First-principles data

[PBEsol with spin–orbit coupling] Sn4As3 (R-3m, no. 166): phonon-limited resistivity at 300 K = 18.0 μΩ cm; vs experiment: resistivity 34 μΩ cm (single crystal, in the basal plane, 300 K, four-probe)
[r2SCAN] Ir2NbAl (P4/mmm): phonon-limited resistivity at 300 K = 8.7 μΩ cm
[PBEsol] ScNbW4 (F-43m), on the lattice of ScZrW4: phonon-limited resistivity at 300 K = 12.5 μΩ cm
[PBEsol] ScHfN2 (R-3m, no. 166): phonon-limited resistivity at 300 K = 9.8 μΩ cm
[PBEsol] YCu2P2 (P-3m1, no. 164): phonon-limited resistivity at 300 K = 13.2 μΩ cm
[r2SCAN] Ti4As3 (I-43d, no. 220): phonon-limited resistivity at 300 K = 120.0 μΩ cm
[r2SCAN] CaHfPt2 (P4/mmm, no. 123), on the lattice of CaHfNi2: phonon-limited resistivity at 300 K = 10.8 μΩ cm
[PBEsol] MnP-type NiSi (Pnma), -2% uniaxial strain along [001]: phonon-limited resistivity at 300 K = 8.3 μΩ cm; vs experiment: NiSi (Pnma): resistivity 20.3 μΩ cm (bulk material, depends strongly on preparation)
[r2SCAN] ScAg3 (Pmmn, no. 59): phonon-limited resistivity at 300 K = 12.0 μΩ cm
[PBEsol] Cr2TiTe4 (C2/m, no. 12): phonon-limited resistivity at 300 K = 100.0 μΩ cm
[PBEsol] B2 RuAl (Pm-3m, no. 221), +0.5% biaxial strain in the (110) plane: phonon-limited resistivity at 300 K = 6.7 μΩ cm; vs experiment: unstrained RuAl (Pm-3m): resistivity 14.3 μΩ cm (polycrystal, 300 K, van der Pauw)
[r2SCAN] Sc2PdAl8 (P4/mmm): phonon-limited resistivity at 300 K = 11.0 μΩ cm
[r2SCAN] CaPt5 (P6/mmm, no. 191): phonon-limited resistivity at 300 K = 17.0 μΩ cm
[r2SCAN] BaSr2Ga2Ge2 (Immm): phonon-limited resistivity at 300 K = 92.0 μΩ cm
[r2SCAN] Hf2TiC3 (P-3m1, no. 164): phonon-limited resistivity at 300 K = 14.2 μΩ cm
[r2SCAN] Pt (Fm-3m): phonon-limited resistivity at 300 K = 10.1 μΩ cm; vs experiment: resistivity 10.6 μΩ cm (wire)
[r2SCAN] Rh2Ge (Pnma, no. 62): phonon-limited resistivity at 300 K = 60.0 μΩ cm
[PBEsol] TiCo2Al3 (P4/mmm, no. 123): phonon-limited resistivity at 300 K = 14.1 μΩ cm
[PBEsol] Pd4CuIn3 (P4/mmm, no. 123), on the lattice of Pd4CuAl3: phonon-limited resistivity at 300 K = 4.8 μΩ cm
[PBEsol] Zr2CoAl8 (P4/mmm, no. 123): phonon-limited resistivity at 300 K = 14.3 μΩ cm
[r2SCAN] Pd5Au2Cu (I4/mmm): phonon-limited resistivity at 300 K = 5.6 μΩ cm
[PBEsol with spin–orbit coupling] Ag3BiSe4 (I-42m, no. 121): phonon-limited resistivity at 300 K = 120.0 μΩ cm
[r2SCAN] MgCu2 (Fd-3m): phonon-limited resistivity at 300 K = 4.7 μΩ cm; vs experiment: resistivity 5.24 μΩ cm (298 K, printed as conductivity)
[r2SCAN] Zn15Ga (P-6m2): phonon-limited resistivity at 300 K = 12.0 μΩ cm